DFT results

Compound & Symmetry & Case & experimental value & Method & Remark & Result \\
\hline
BaSr2AlO4F & I4/mcm & Ni on Al's site & - & r2SCAN with HSE06 band edges & - & E$_{ZPL}$ (electron capture, initial charge 0) 3.42 eV; structural relaxation energy after a defect of charge 0 captures an electron 1.08 eV; mean phonon energy ħω for electron capture at q = 0 66 meV; lower-bound Huang-Rhys factor for capture of an electron by the defect with charge 0 16.4; classical ΔE$_{b}$ for nonradiative electron capture at charge 0 1.26 eV; emission maximum assuming radiative electron capture by a center of charge 0 2.34 eV \\
D019 Fe$_{3}$Sn & #194 & - & saturation moment per atom = 1.7 μB (single crystal, 2 K, SQUID magnetometry) & r2SCAN & - & net magnetization 2.00 Bohr magnetons per atom \\
MgIr$_{8}$ & #139 & - & - & r2SCAN & - & perceptual lightness L* 87; color coordinate a* 1; CIELAB yellow-blue coordinate b* 3; C* 3 \\
hexagonal CuScO$_{2}$(11-20) covered by defect chalcopyrite ZnIn$_{2}$Se$_{4}$(100) & - & - & - & r2SCAN+rVV10 & - & work of interfacial separation 0.676 J/m2; smallest cross-interface atomic separation 2.23 Å; interface dipole Δ 1.24 eV \\
Ca2In8Sn & Cmmm & Pb substituting for In (site 3 of 3), 1 in 24 & - & PBEsol & - & N(E) within ~0.4 eV of E$_{F}$ 0.495 states/eV per atom \\
PtTe2 on Mo0.75W0.25S2 & - & - & - & r2SCAN+rVV10 with HSE06 band edges & this method failed a lab check: barrier for holes & valence band discontinuity ΔE$_{v}$ (positive if higher in Mo$_{0.75}$W$_{0.25}$S$_{2}$) -1.502 eV \\
FeRhPt$_{6}$ & #123 & - & - & r2SCAN & - & on-site magnetic moment m_Fe 3.53 Bohr magnetons; on-site magnetic moment m_Rh 0.91 Bohr magnetons \\
Na$_{2}$CaPuO$_{4}$ & #10 & - & - & r2SCAN+U & - & net magnetization 0.00 Bohr magnetons per atom \\
V$_{3}$Mo$_{6}$Cr$_{2}$ & #12 & - & - & r2SCAN & - & average volume of vanadium atoms by Bader partitioning 11.2 Å3; average volume of molybdenum atoms by Bader partitioning 16.6 Å3; average volume of chromium atoms by Bader partitioning 13.1 Å3 \\
IrV2O6 & P-31m & - & - & r2SCAN+U & - & maximum local moment m$_{max}$ 0.85 Bohr magnetons; net magnetization 0.13 T; Fermi-level spin polarization magnitude 100 % \\
C$_{15}$H$_{14}$O$_{2}$ & #2 & - & - & r2SCAN+rVV10 & - & average volume of carbon atoms by Bader partitioning 10.1 Å3; average volume of hydrogen atoms by Bader partitioning 6.5 Å3; average volume of oxygen atoms by Bader partitioning 16.4 Å3 \\
La$_{2}$Ni$_{3}$IrSi$_{4}$ & #99 & - & - & r2SCAN & - & Ir 5d orbital occupancy per atom 8.1; occupied Ir 5d band center relative to the Fermi level -3.20 eV; Si 3p orbital occupancy per atom 2.9; occupied Si 3p band center relative to the Fermi level -3.41 eV \\